phenakite (Be2SiO4): calculated and measured properties

Bulk modulus: calculated: revTPSS 179 GPa; GGA-PBEsol 182 GPa; GGA-PBE 175 GPa; LDA 194 GPa; PBE+D3 182 GPa; vdW-DF-cx 175 GPa; HSE06 191 GPa; PBE0 191 GPa; rev-vdW-DF2 180 GPa; vdW-DF2 172 GPa; r²SCAN 191 GPa; SCAN 191 GPa; PET-MAD, Reuss's bound at 300 K, on a structure that the potential relaxed and DFT didn't 176 GPa; r2SCAN+D3 194 GPa | experiment: 201 GPa (phenakite, high-pressure diffraction); 212.8 GPa (isotropic average of measured elastic constants); 208.6 GPa (phenakite, 298 K)
Heat capacity at 300 K: calculated: r2SCAN, quasi-harmonic to first order, at constant pressure, with the electrons' part, if any 95.9 J/(K mol Be2SiO4); first-order quasi-harmonic phonons in HSE06 (with r2SCAN's k-mesh correction) 95.9 J/(K mol Be2SiO4) | experiment: 22.84 cal/(mol K) (heat capacity, phenacite, 298 K); 95.8 J/(mol K) (heat capacity, phenakite, 298 K); 95.563 J/(mol K) (heat capacity, single crystal, 298.15 K, low-temperature calorimetry); 92.47 J/(mol K) (heat capacity, phenacite, 298 K)
Transverse speed of sound: calculated: r2SCAN, from the elastic constants 5.92 km/s; r²SCAN 5.92 km/s | experiment: 5.74 km/s (isotropic average of measured elastic constants)
Static dielectric constant: calculated: r2SCAN+D3 5.88; PBE+D3 6.17; B3LYP 5.97; HSEsol 5.84; revPBE+D3 6.14; r2SCANh 5.84; GGA-PBE 6.27; LDA 6.04; PBE0 5.9; r²SCAN 5.93; GGA-PBEsol 6.19; r2SCAN+D4 5.89; HSE06 5.89; BLYP 6.3 | experiment: 6.21 (phenacite, single crystal, at 1 MHz, average over directions, two-terminal with edge corrections); 6.22
Mean speed of sound: calculated: r²SCAN 6.56 km/s | experiment: 6.473 km/s (measured elastic constants)
Shear modulus: calculated: r2SCAN0 109 GPa; RPBE 94.3 GPa; AM05 94.9 GPa; r2SCAN+rVV10 103 GPa; optB88-vdW 97.1 GPa; GGA-PBE 96 GPa; GGA-PBEsol 95.2 GPa; r²SCAN 104 GPa; BEEF-vdW 95.1 GPa; r2SCANh 106 GPa; HSE06 104 GPa; revPBE+D3 96.4 GPa; PBE0 104 GPa; LDA 99.2 GPa | experiment: 98.9 GPa (isotropic average of measured elastic constants)
Formation energy: calculated: r²SCAN -3.012 eV/atom; PET-OMATPES (a learned potential that was trained on r2SCAN), at its own relaxed structure and not DFT's -3.013 eV/atom; HSE06 -2.897 eV/atom; rVV10 -2.923 eV/atom; BEEF-vdW -2.776 eV/atom; PET-MAD (a learned potential that was trained on r2SCAN), at its own relaxed structure and not DFT's -3.019 eV/atom; RPA, on the r2SCAN structure -3.08 eV/atom; vdW-DF2 -3.05 eV/atom; PBE0 -2.901 eV/atom; GGA-PBEsol -2.843 eV/atom; revPBE -2.61 eV/atom; BLYP -2.925 eV/atom; LDA -3.121 eV/atom; MACE-MPA-0 (a learned potential that was trained on PBE), at its own relaxed structure and not DFT's -2.731 eV/atom | experiment: -2146 kJ/mol, or -3.1774 eV/atom (formation enthalpy, trigonal, 298 K); -2159 kJ/mol, or -3.1963 eV/atom (formation enthalpy, 298 K); -2117 kJ/mol, or -3.134 eV/atom (formation enthalpy, 298 K); -2149.3 kJ/mol, or -3.1823 eV/atom (formation enthalpy, phenacite, 298 K)
C12: calculated: r2SCANh 144 GPa; AM05 132 GPa; GGA-PBE 128 GPa; MS2 140 GPa; PBE0 140 GPa; HSE06+D3 148 GPa; r²SCAN 140 GPa; HSE06 140 GPa; BLYP 122 GPa; revPBE+D3 136 GPa; vdW-DF-cx 130 GPa; GGA-PBEsol 136 GPa; B3LYP 133 GPa; LDA 146 GPa | experiment: 148 GPa (phenacite, single crystal, 298 K)
Band gap: calculated: HSE06 7.89 eV; revPBE+D3 6.11 eV; PBE0 8.67 eV; revPBE 5.86 eV; rVV10 5.53 eV; LDA 5.96 eV; vdW-DF2 5.68 eV; GGA-PBEsol 5.83 eV; HSEsol 7.88 eV; vdW-DF3-opt2 5.78 eV; GGA-PBE 5.82 eV; vdW-DF-cx 5.89 eV; r2SCAN+D4 6.74 eV; r²SCAN 6.70 eV | experiment: 8.5 eV (single crystal, 300 K, estimate from VUV reflection and luminescence excitation spectra)
C11: calculated: GGA-PBE 307 GPa; PBE0 334 GPa; AM05 309 GPa; r²SCAN 334 GPa; HSE06+D3 342 GPa; LDA 332 GPa; r2SCAN+D3 338 GPa; GGA-PBEsol 314 GPa; rVV10 310 GPa; rev-vdW-DF2 312 GPa; HSE06 335 GPa; r2SCAN+D4 338 GPa; optB86b-vdW 311 GPa; HSEsol 340 GPa | experiment: 341.9 GPa (phenacite, single crystal, 298 K)